First-principles data

formula; space group; case; method; remark; result; experiment
tetragonal Cs3MnH5; I4/mcm, no. 140; -; r2SCAN shifted to the HSE06 gap; -; "long-wavelength refractive index 1.73; high-frequency dielectric constant 2.98; index of refraction n for 589 nm light 1.78; static electronic birefringence 0.016; optical anisotropy Δn (589 nm) 0.018; Abbe's number 19"; -
cubic MgCd3S4; P-43m, no. 215; -; HSE06 hybrid DFT; -; calculated bandgap energy 2.7 eV; -
tetragonal ScMgPd4Ga2; P4/mmm, no. 123; -; r2SCAN meta-GGA; -; "Bader partial charge averaged over Sc sites 1.64 e; Bader partial charge averaged over Mg sites 1.61 e; Bader partial charge averaged over Pd sites -0.94 e; Bader partial charge averaged over Ga sites 0.26 e"; -
filled skutterudite PrOs4Sb12; -; -; r2SCAN meta-GGA; -; Fermi-level density of states 0.58 per eV per atom; -
monoclinic K2PuO2Cl4; C2/m, no. 12; -; r2SCAN+rVV10 shifted to the HSE06 gap; -; "long-wavelength refractive index 1.77; high-frequency dielectric constant 3.12; index of refraction n for 589 nm light 1.81; static electronic birefringence 0.049; optical anisotropy Δn (589 nm) 0.059; Abbe's number 17"; -
SrZrO3(001) [Pnma]/GaAs(110) [F-43m]; -; -; r2SCAN+rVV10; -; "work of separation per unit area 1.25 J m-2; shortest film–substrate distance 1.92 angstrom; dipole potential step across the interface -1.36 eV"; -
MnCoNiAl; F-43m; -; r2SCAN + spin-orbit coupling; -; spin magnetization 1.24 T; MnCoNiAl (alloy, Pm-3m): saturation moment per atom 1.175 μB (5 K, magnetisation isotherm to 50 kOe)
CsNb4Br11; Pmma; O on Br's site, site 4j at 0.09 0.5 0.22; r2SCAN+rVV10 with HSE06 band edges; -; "N_unpaired (q = +1) 0.00; N_unpaired (q = 0) 1"; -
SrMnF4; I41/a; -; r2SCAN+U; -; "EFG V_zz (Sr) -0.51 ×10²¹ V/m²; (V_xx − V_yy)/V_zz at the Sr site 0.00; abs(C_Q) for Sr 3.79 MHz; highest Sr NQR frequency 0.632 MHz; EFG V_zz (Mn) 1.67 ×10²¹ V/m²; (V_xx − V_yy)/V_zz at the Mn site 0.00"; -
monoclinic MgAlO(PO4); P21/c, no. 14; negative charge carriers (e⁻); r2SCAN + spin-orbit coupling; -; "maximum PF/τ at room temperature 2.9 ×10¹⁰ W/(m K² s); maximum PF/τ at 600 K 8.2 ×10¹⁰ W/(m K² s); maximum PF/τ at 900 K 15 ×10¹⁰ W/(m K² s)"; -
chalcopyrite GaAlAs2; -; point defect As_Ga, in the growth limit that most favours this defect; r2SCAN with HSE06 band edges; further charges may be stable; midgap formation energy 1.45 eV; -
Ti2Se(100) [Pnnm]/HfO2(100) [Pca21]; -; -; r2SCAN+rVV10; this method failed a lab check: work of separation; work of separation per unit area 2.17 J m-2; -
Hf4MnSb2; I4/mcm; 121Sb Mössbauer spectrum; r2SCAN meta-GGA; -; "Sb isomer shift relative to InSb 1.32 mm/s; quadrupolar coupling constant at the Sb nucleus -4.89 mm/s; EFG V_zz (Sb) 11.1 ×10²¹ V/m²; (V_xx − V_yy)/V_zz at the Sb site 0.23"; -
SrSnO3(010) [Pnma]/BaTiO3(100) [Amm2]; -; -; r2SCAN+rVV10; -; "work of separation per unit area 3.00 J m-2; shortest film–substrate distance 1.93 angstrom; dipole potential step across the interface -2.66 eV"; -
orthorhombic CrSCl; Pmmn, no. 59; -; HSE12; -; total magnetic moment per atom 1.0 μB/atom; -
tetragonal MgTa2O6; P42/mnm, no. 136; 300 K; r2SCAN meta-GGA; -; "κ_ph 6.8 W/(m K); κ_L (isotopically pure) 6.8 W/(m K); polycrystalline lattice thermal conductivity (100 nm grain size) 4.6 W/(m K); thermal diffusivity of the lattice 2.5 mm²/s; constant-volume heat capacity 2.71 MJ/(m³ K); heat-capacity-weighted anharmonic phonon linewidth as a percentage of frequency 3.0"; -
K2CaNpTe4; P2/m; -; r2SCAN+rVV10; -; volume 36 Å^3/atom; -
(100) fresnoite-type Rb2V3O8 surface; -; -; HSE06, as a correction to r2SCAN+rVV10; a learned potential puts a cut that couldn't be used 0.17 J/m² lower; "surface ionization energy I from DFT-HSE06 6.11 eV; HSE06 electron affinity of the most stable surface 3.19 eV"; -
monoclinic C13H9BrN2O2; P21, no. 4; -; r2SCAN+rVV10; -; "C 2p orbital occupancy per atom 2.7; centroid of the occupied C 2p PDOS (E_VBM = 0) -5.16 eV; H 1s orbital occupancy per atom 0.7; centroid of the occupied H 1s PDOS (E_VBM = 0) -6.24 eV; O 2p orbital occupancy per atom 4.6; centroid of the occupied O 2p PDOS (E_VBM = 0) -4.62 eV"; -
monoclinic LuP3O9; Cc, no. 9; -; HSE06 hybrid DFT; -; "high-frequency dielectric constant 2.41; index of refraction 1.55; double refraction 0.021; below-bandgap Fresnel reflectance 0.047; electronic polarizability α_e 14.1 Å³ per formula unit"; -
tetragonal Fe3Co; P4/nmm, no. 129; -; r2SCAN meta-GGA; -; "single-crystal elastic constant C11 280 GPa; single-crystal elastic constant C12 161 GPa; single-crystal elastic constant C13 146 GPa; single-crystal elastic constant C33 267 GPa; single-crystal elastic constant C44 132 GPa; single-crystal elastic constant C66 132 GPa"; -
BaCaZnAs2; Cmc21; -; r2SCAN+rVV10 shifted to the HSE06 gap; -; "refractive index along the a axis at 589 nm 3.77; refractive index n along [010] at λ = 589 nm 3.81; refractive index n in the crystallographic c direction at λ = 589 nm 3.49"; -
triclinic InCrBr7; P-1, no. 2; -; r2SCAN+U+rVV10; -; formation enthalpy -0.9 eV/atom; -
Sb2TeSe2(0001) [R3m] covered by BaMoO4(112) [I41/a]; -; -; r2SCAN+rVV10 with HSE06 band edges; -; "VBO (BaMoO4 relative to Sb2TeSe2) -2.97 eV; CBO (BaMoO4 relative to Sb2TeSe2) 2.05 eV"; -